tetragonal TaSiAs (P4/nmm)
functional: PET-OMAD-S (machine-learned potential)
volume per atom: 15.8 Å³/atom
experiment: volume = 16.03 Å³/atom (diffraction)

KSnSb (P63mc)
functional: PBEsol
density: 4.319 g/cc
average nearest-neighbor distance ⟨d$_{NN}$⟩: 3.107 Å
cell parameter a: 4.365 Å
unit cell dimension c: 13.03 Å
average Sb-site bond length (3 nearest neighbors): 2.899 Å
experiment: a = 4.35, c = 13.141 Å (diffraction)

MnP-type NiSi, (001)-oriented surface, film thickness 8.3 Å
functional: PBEsol
E$_{surf}$: 2.19 J/m2

hexagonal SrPd$_3$Be$_2$ (P6/mmm)
functional: r2SCAN
electrical resistivity of a square nanowire 8 nm wide at room temperature (r2SCAN): 8.5 μΩ·cm

monoclinic BiMg$_2$AlO$_6$ (C2/m)
functional: r2SCAN
density: 5.57 g/cc
E$_{hull}$ (compound itself excluded from the hull): 237 meV/atom
E$_{coh}$: 4.76 eV per atom

tetragonal LiInPo$_2$ (I$\bar{4}$2d)
functional: r2SCAN+rVV10
E$_{form}$: -0.53 eV per atom

trigonal Sc$_2$O$_2$Se (P$\bar{3}$m1)
functional: HSE06
calculated band gap: 2.11 eV

tetragonal Ti$_2$Pt$_2$GeSi (P$\bar{4}$m2)
functional: GW (G0W0 from PBEsol)
calculated band gap: 1.26 eV

hexagonal AgI$_3$ (P$\bar{6}$m2)
functional: r2SCAN
density: 4.18 g/cc
E$_{hull}$ (compound itself excluded from the hull): 107 meV/atom
E$_{coh}$: 1.71 eV per atom

orthorhombic Cr$_3$CoS$_4$Br$_4$ (Amm2), sheet, thickness of 2 layers
functional: rev-vdW-DF2
largest on-site spin moment: 2.814 μ_B

rhombohedral LiAlO$_2$ (R$\bar{3}$m)
functional: PBE
softest optical mode frequency at q = 0 (negative if unstable): -221.8 cm-1
orientationally averaged electronic relative permittivity ε$_r$,∞: 3.029
direction-averaged n(0): 1.740
Δn (n$_e$ − n$_o$): -0.087
experiment: LiAlO2 (phase not stated): refractive index = 1.6223 (at 589 nm, middle principal value)

ZnVF4 (Cmmm)
functional: r2SCAN+U
density: 4.43 g/cc
E$_{hull}$ (compound itself excluded from the hull): 3 meV/atom

hexagonal MgBe$_2$AlN$_3$ (P6$_3$mc), window: 770 1100
functional: r2SCAN
frequency of the most intense IR-active phonon from 770 to 1100 cm⁻¹: 988 cm-1
integrated intensity of the strongest infrared band in the 770–1100 cm⁻¹ region: 738 km/mol per formula unit
total IR intensity per unit volume between 770 and 1100 cm⁻¹: 12.67 km/mol per Å³
intensity of the strongest IR band in the 770–1100 cm⁻¹ region relative to the total IR intensity at all frequencies: 10 %
highest zone-centre vibrational wavenumber excluding the longitudinal-optical (LO) shift: 1089 cm-1

rhombohedral Ta$_2$Re$_3$ (R$\bar{3}$m)
functional: PBE+rVV10L
volume per atom: 16.0 Å³/atom

orthorhombic VPd$_2$ (Immm)
functional: PBEsol
density: 10.54 g/cc
average nearest-neighbor distance ⟨d$_{NN}$⟩: 2.662 Å
cell parameter a: 2.704 Å
unit cell dimension b: 3.753 Å
unit cell dimension c: 8.187 Å
average V-site bond length (12 nearest neighbors): 2.690 Å
experiment: a = 2.75, b = 3.751, c = 8.25 Å (diffraction, on the paper's own axes)

CrMoO4 (I41md)
functional: r2SCAN+U
maximum atomic magnetic moment μ$_{max}$: 2.41 μ_B
μ$_{0M}$: 0.73 T

W3TeI4 (P-1)
functional: HSE06
calculated minimum direct band gap: 1.98 eV

KBi3O6 (R3)
functional: r2SCANh
calculated minimum direct band gap: 2.32 eV
density: 7.53 g/cc

rhombohedral RbBiO$_3$ (R$\bar{3}$)
functional: r2SCAN
total magnetic moment per atom: 0.00 Bohr magnetons per atom

tetragonal La$_2$ZnSb$_4$ (I$\bar{4}$m2)
functional: r2SCAN
shear elastic modulus: 32 GPa
Young's modulus: 82 GPa

monoclinic NaPbTiRuO$_6$ (Cm)
functional: r2SCAN+rVV10
volume per atom: 11.5 Å³/atom

rhombohedral TiTaVC$_2$ (R3m)
functional: PBE
near-Fermi-level density of states (DOS, window half-width ≈ 0.2 eV): 0.413 states/eV per atom

cubic BaPb$_3$F$_8$ (Pm$\bar{3}$m)
functional: PBEsol
remark: doubtful
linear CTE α$_{avg}$ (300 K): 26.45 ×10⁻⁶ K⁻¹
overall Grueneisen parameter (T = 300 K): 2.623

trigonal ZrSiC$_2$ (P3m1)
functional: PET-OMAD-S (machine-learned potential)
bulk elastic modulus: 157 GPa

monoclinic Y$_2$Sc$_2$AlN$_5$ (Cm)
functional: MACE-MPA-0 (machine-learned potential)
E$_{form}$: -1.59 eV per atom

orthorhombic BaSc$_2$Te$_4$ (Pnma)
functional: HSE06
calculated band gap: 1.05 eV

delta′-NbN (P6$_3$/mmc), at p = 8 GPa
functional: PET-MAD-S 1.6 (machine-learned potential)
volume per atom: 10.4 Å³/atom
experiment: NbN (P63/mmc) at ambient pressure: volume = 10.55 Å³/atom (diffraction)

orthorhombic AgCd$_2$GaS$_4$ (Pmn2$_1$)
functional: PBE
E$_{form}$: -0.59 eV per atom

trigonal Mg$_2$ZnO$_3$ (P$\bar{3}$m1), uniaxial strain ∥ [0001]: -1.5%, transverse dimensions constant
functional: r2SCAN
static dielectric constant ε$_0$: 12.7

monoclinic NaLaW$_2$O$_8$ (C2), neutral vacancy on the W sublattice (site 1 of 2), 24 atoms per supercell
functional: PBE
remark: doubtful: it relaxed to a cell whose proportions differ from the given one's by over 8%
total spin magnetic moment of the cell: 2 μ_B
largest on-site spin moment: 0.423 μ_B

anti-Th3P4-type La$_4$Sb$_3$
functional: a learned potential, quasi-harmonic to first order, on a structure that the potential relaxed and DFT didn't
average linear thermal expansion coefficient at room temperature (machine-learning potential): 10.8 ×10⁻⁶ K⁻¹
mean linear thermal expansion coefficient from 300 to 1000 K predicted by a machine-learning potential: 11.0 ×10⁻⁶ K⁻¹
mean Grüneisen constant at room temperature using a machine-learned force field: 1.61
(∂P/∂T)_V at room temperature from a machine-learned interatomic potential: 2.06 MPa/K
linear thermal expansion coefficient along the a axis at room temperature from a machine-learning potential: 10.8 ×10⁻⁶ K⁻¹
α$_b$ (300 K, MLIP): 10.8 ×10⁻⁶ K⁻¹

RaPtO3 (Pnma)
functional: r2SCAN
density: 9.54 g/cc
E$_{hull}$ (compound itself excluded from the hull): -104 meV/atom
E$_{coh}$: 4.82 eV per atom